## PbS (Pnma, No. 62)
r2SCAN+rVV10 shifted to the HSE06 gap results
static refractive index n(0): 3.35
ε_inf: 11.2
real part of the complex refractive index at 589 nm: 4.24
long-wavelength Δn: 0.270
birefringence (λ = 589 nm): 0.621
direct absorption onset at α = 1 μm⁻¹: 1.83 eV
experiment: PbS (Fm-3m): refractive index 4 (at 10600 nm, 298 K), electronic permittivity 17 (infrared refractive index)

## Ca2BN2Br (R-3m, No. 166)
r2SCAN shifted to the HSE06 gap results
static refractive index n(0): 1.88
ε_inf: 3.55
real part of the complex refractive index at 589 nm: 1.92
long-wavelength Δn: 0.149
birefringence (λ = 589 nm): 0.166
Abbe number: 31

## MnDyCsS3 (Cmcm, No. 63)
r2SCAN+rVV10 shifted to the HSE06 gap results
static refractive index n(0): 2.17
ε_inf: 4.69
real part of the complex refractive index at 589 nm: 2.27
long-wavelength Δn: 0.170
birefringence (λ = 589 nm): 0.226
Abbe number: 14

## BaK3I4 (P63/mmc, No. 194)
r2SCAN+rVV10 shifted to the HSE06 gap results
static refractive index n(0): 2.10
ε_inf: 4.42
real part of the complex refractive index at 589 nm: 1.33
long-wavelength Δn: 0.173
birefringence (λ = 589 nm): 0.474
direct absorption onset at α = 1 μm⁻¹: 1.28 eV

## U3LiRb3S8 (R-3m, No. 166)
r2SCAN+rVV10 shifted to the HSE06 gap results
static refractive index n(0): 2.26
ε_inf: 5.13
real part of the complex refractive index at 589 nm: 2.64
long-wavelength Δn: 0.401
birefringence (λ = 589 nm): 0.836
direct absorption onset at α = 1 μm⁻¹: 2.40 eV

## HgC4N2H4Br2 (C2/m, No. 12)
r2SCAN+rVV10 shifted to the HSE06 gap results
static refractive index n(0): 1.95
ε_inf: 3.80
real part of the complex refractive index at 589 nm: 2.02
long-wavelength Δn: 0.214
birefringence (λ = 589 nm): 0.251
Abbe number: 17

## half-Heusler IrTiSb
r2SCAN shifted to the HSE06 gap results
static refractive index n(0): 3.79
ε_inf: 14.4
real part of the complex refractive index at 589 nm: 4.52
direct absorption onset at α = 1 μm⁻¹: 2.54 eV
theoretical absorption onset relative to the band gap: 0.85 eV
direct absorption onset at α = 10 μm⁻¹: 2.62 eV

## orthorhombic TiBaO3
r2SCAN shifted to the HSE06 gap results
static refractive index n(0): 2.21
ε_inf: 4.88
real part of the complex refractive index at 589 nm: 2.28
long-wavelength Δn: 0.066
birefringence (λ = 589 nm): 0.080
Abbe number: 22
experiment: refractive index 2.395 (orthorhombic, at 589 nm, least principal value), size of the birefringence 0.115 (orthorhombic, single crystal, 273 K, n_a - n_b, orthorhombic axes, a polar); TiBaO3 (tetragonal perovskite, P4mm): electronic permittivity 5.3 (single crystal, ellipsometry)

## C5H9NO3S (P-1)
r2SCAN+rVV10 shifted to the HSE06 gap results
static refractive index n(0): 1.70
ε_inf: 2.91
real part of the complex refractive index at 589 nm: 1.74
long-wavelength Δn: 0.349
birefringence (λ = 589 nm): 0.407
Abbe number: 23

## C12H12CoN2O6V2 (P-1, No. 2)
r2SCAN+rVV10 shifted to the HSE06 gap results
static refractive index n(0): 1.86
ε_inf: 3.46
real part of the complex refractive index at 589 nm: 1.92
long-wavelength Δn: 0.121
birefringence (λ = 589 nm): 0.126
Abbe number: 17

## GaNi2SeS2 (P1, No. 1)
r2SCAN shifted to the HSE06 gap results
static refractive index n(0): 3.62
ε_inf: 13.1
real part of the complex refractive index at 589 nm: 3.71
long-wavelength Δn: 0.243
birefringence (λ = 589 nm): 1.183
direct absorption onset at α = 1 μm⁻¹: 1.32 eV

## AuCeFrS3 (Cmcm, No. 63)
r2SCAN+rVV10 shifted to the HSE06 gap results
static refractive index n(0): 2.56
ε_inf: 6.57
real part of the complex refractive index at 589 nm: 3.37
long-wavelength Δn: 0.438
birefringence (λ = 589 nm): 1.234
direct absorption onset at α = 1 μm⁻¹: 1.94 eV

## C14H8N2O4 (Pc, No. 7)
r2SCAN+rVV10 shifted to the HSE06 gap results
static refractive index n(0): 1.83
ε_inf: 3.36
real part of the complex refractive index at 589 nm: 1.90
long-wavelength Δn: 0.477
birefringence (λ = 589 nm): 0.548
Abbe number: 17

## C7H10CuN2O6 (P-1, No. 2)
r2SCAN+rVV10 shifted to the HSE06 gap results
static refractive index n(0): 1.89
ε_inf: 3.59
real part of the complex refractive index at 589 nm: 2.03
long-wavelength Δn: 0.498
birefringence (λ = 589 nm): 0.648
Abbe number: 7.2

## AlRbS3 (Cc, No. 9)
r2SCAN+rVV10 shifted to the HSE06 gap results
static refractive index n(0): 1.95
ε_inf: 3.79
real part of the complex refractive index at 589 nm: 2.00
long-wavelength Δn: 0.191
birefringence (λ = 589 nm): 0.213
Abbe number: 25

## KH4Cl5 (I41/a, No. 88)
r2SCAN shifted to the HSE06 gap results
static refractive index n(0): 1.52
ε_inf: 2.30
real part of the complex refractive index at 589 nm: 1.53
long-wavelength Δn: 0.026
birefringence (λ = 589 nm): 0.028
Abbe number: 48